DFT results

We ran PBEsol on caesium chloride (CsCl) (P63/mmc) and found that its volume is 51 Å³/atom. When CsCl (Pm-3m) is measured, the volume is 35.04 Å³/atom (diffraction).